Simulation summary

We ran r2SCAN+rVV10 on glassy Si49C12N15H24 (mass density 2.322 g cm⁻³) (remark: a learned potential made the glass) and found that its specific heat capacity in the harmonic approximation at 500 K is 1.06 J/g·K and its specific heat capacity in the harmonic approximation at 600 K is 1.13 J/g·K.

When BiY2FeO6 in R3 is calculated with PBEsol+U (remark: not the ground state), the highest spin magnetic moment among all atomic sites is 4.109 μ_B.

We ran GGA-PBEsol on the (111) cubic Br6K2V surface in Fm-3m (5.9 Å thick layer) and found that its surface energy per unit area is 0.07 J m⁻².

We ran HSE06 with spin–orbit coupling on Zn0.125Mg0.875S0.5Se0.5/GaAs, strained to GaAs (110) (remark: this method failed a lab check: barrier for electrons) and found that its conduction band lineup (GaAs measured from Zn0.125Mg0.875S0.5Se0.5) is -0.404 eV.

When cubic GaLaMgSc in F-43m is calculated with r²SCAN, the Drude plasma frequency is 2.79 eV, the Fermi velocity vF (rms) is 3.23 ×10⁵ m/s and the product of resistivity and mean free path is 22.0 ×10⁻¹⁶ Ω m².

We ran HSE on rhombohedral In2MgO6Sn in R3 (+1% axial strain along [1-100] at fixed cross-section) and found that its calculated band gap Eg is 3.38 eV.

When monoclinic Cu2Lu2S3Se3Sr2 in Cm (uniaxially strained by -1.5% along [010]) is calculated with r²SCAN, the lattice parameter a is 13.35 Å, the b is 3.902 Å, the c-axis length is 10.26 Å, the density ρ is 6.127 g/cm³, the mean nearest-neighbor separation is 2.527 Å and the minimum first-shell coordination distance d_min of Lu is 2.671 Å.

When orthorhombic Ge4Ta3U2 in Pnma is calculated with r²SCAN, the DOS at the Fermi level (SOC included) is 0.67 per eV per atom.

When the (010) monoclinic Cl6HoNa3 surface in P21/c (Cl termination above Cl) is calculated with r2SCAN+rVV10, the surface energy per unit area is 0.32 J m⁻².

We ran PET-OMat-S+D3(BJ) (machine-learned potential) on CuAu-type copper indium sulfide and found that its mean atomic volume is 20.9 Å^3/atom. Measurements on CuInS2 (I-42d) find a volume of 21.22 Å³/atom (diffraction).

When a rhombohedral GeTe(11-20)/Y3GaO6(110) stack is calculated with r2SCAN+rVV10 with HSE06 band edges, the valence band lineup (GeTe measured from Y3GaO6) is 3.53 eV and the conduction band lineup (GeTe measured from Y3GaO6) is -1.19 eV.

We ran optB86b-vdW on Fe3Sn in Pm-3n and found that its DOS near EF (about ±0.2 eV) is 0.749 states/eV per atom, its near-EF spin polarization is -32.83 % and its highest spin magnetic moment among all atomic sites is 2.484 μ_B. Experiment gives Fe3Sn (P63/mmc) an ordered moment of 2.2 μB (for Fe, saturation magnetisation).

We ran r²SCAN on monoclinic C16Si15W in Cm and found that its B0 is 223 GPa.

When tetragonal Cu5Ni4Ti in P4/mmm is calculated with GGA-PBEsol, the density ρ is 8.737 g/cm³, the mean nearest-neighbor separation is 2.436 Å, the lattice parameter a is 2.844 Å, the c-axis length is 14.11 Å and the Cu-site bond distance averaged over the first neighbor shell is 2.419 Å.

When tetragonal SnTi2 in I4/mmm is calculated with r²SCAN, the Drude plasma frequency is 2.35 eV, the Fermi velocity vF (rms) is 2.28 ×10⁵ m/s, the product of resistivity and mean free path is 23.0 ×10⁻¹⁶ Ω m², the minimum plasma energy ħω_p is 2.28 eV, the maximum Drude plasma frequency is 2.48 eV and the product of bulk resistivity and mean free path (ρ0λ) along the optimal axis is 20.6 ×10⁻¹⁶ Ω m².

When lithium tungstate(IV) is calculated with r²SCAN, the gravimetric heat capacity at constant volume (298 K) is 0.487 J/g·K.

When trigonal AlBiIrO6 in P-31c (T = 300 K) is calculated with r²SCAN, the phonon frequency below which 50% of the heat is carried for a grain size of 100 nm is 72 cm^-1 and the phonon frequency below which 90% of the heat is carried for a grain size of 100 nm is 292 cm^-1.

We ran sX-LDA on triclinic AgCdCuSSe3Sn in P1 (remark: doubtful: it includes the strain energy of another functional's geometry) and found that its energy of mixing ΔE_mix (reference states: AgCuCdSnSe4 and AgCuCdSnS4, both in space group I-4) is 0.447 meV/atom.

We ran r²SCAN on the (010) wurtzite-derived zinc silicon nitride surface (N termination above ZnSi) and found that its perpendicular relaxation of the outermost nitrogen atoms away from the slab's central plane is 0.04 Å.

When the (1-11) facet of triclinic BaSb2F12 (barium hexafluoroantimonate) in P-1 (F termination above F and F) is calculated with r2SCAN+rVV10, the surface energy per unit area is 0.25 J m⁻².

When tetragonal BaGe2Zn2 in I4/mmm is calculated with r²SCAN, the reflectivity (450 nm) is 55 %, the reflectivity (550 nm) is 51 %, the reflectivity (633 nm) is 53 % and the reflectivity (650 nm) is 53 %.

When CaIrInSn in Amm2 is calculated with r²SCAN, the bare intraband plasma frequency ħω_p is 4.25 eV, the smallest principal Drude plasma energy ħω_p is 3.30 eV, the energy of the lowest plasmon mode is 13.19 eV, the negative of the ratio of the real to the imaginary part of the permittivity at 633 nm is 0.00, the solar absorptance at zero transmittance is 45 % and the daylight transmission at 10 nm thickness is 33 %.

We ran r2SCAN shifted to the HSE06 gap on ThFeAsN in P4/nmm and found that its calculated onset energy in excess of the band gap Eg is 0.00 eV, its photon energy at which the direct absorption coefficient reaches 10 μm⁻¹ is 1.78 eV, its direct absorption coefficient at 589 nm is 29 per μm and its η_max of an ideal 0.5 μm thick solar cell (direct transitions only) is 31.5 %.

We ran HSE on trigonal IrMgO6Rh in P-31c and found that its calculated energy gap for one spin direction is 3.05 eV.

When the (V_Ca–V_Ca) defect complex in cubic calcium fluoride is calculated with HSE (remark: v_Ca–v_Ca(-4) may not be converged), the M_tot (q = -4) is 0 μ_B.

We ran r²SCAN on tetragonal Cu2Sb2Sr in P4/nmm and found that its mean imaginary dielectric constant ε₂ due to interband transitions at wavelengths of 800 to 2500 nm is 12.

When V_P in triclinic C7H10Al3FNO12P3 in P-1 (Wyckoff 2i, x = 0.35, y = 0.83, z = 0.86, at equilibrium with the decomposition phases) is calculated with r2SCAN+rVV10 with HSE06 band edges, the formation energy with the Fermi level at midgap is 11.66 eV.

When Ni3P(100) on top of TaNi2(001) is calculated with r2SCAN+rVV10, the work of separation W_sep is 4.49 J m⁻², the d_min (film–substrate) is 2.14 Å and the ΔΦ (Ni3P relative to TaNi2) is -0.42 eV.

When orthorhombic Br7La2Rb in Cmmm is calculated with r2SCAN+rVV10, the electric field gradient Vzz at Rb is -1.32 ×10²¹ V/m², the Rb quadrupolar asymmetry parameter ηQ is 0.97, the Rb quadrupolar coupling constant CQ (absolute value) is 4.25 MHz, the max. NQR freq. (Rb) is 2.44 MHz, the electric field gradient Vzz at La is 4.21 ×10²¹ V/m² and the La quadrupolar asymmetry parameter ηQ is 0.75.

When tetragonal F7Rb3W in P4/mbm is calculated with HSE, the calculated minimum direct band gap is 2.16 eV.

When Mg substituting for Sc (site 2 of 2) in Sc4ZrPd5 in P4/mmm (25% Mg) is calculated with GGA-PBEsol, the DOS near EF (about ±0.4 eV) is 0.691 states/eV per atom.

When tetragonal AsBa2N4V in P4mm is calculated with r²SCAN, the density ρ is 5.966 g/cm³, the mean nearest-neighbor separation is 2.116 Å, the lattice parameter a is 4.048 Å, the c-axis length is 7.757 Å and the As-site bond distance averaged over the first neighbor shell is 1.802 Å.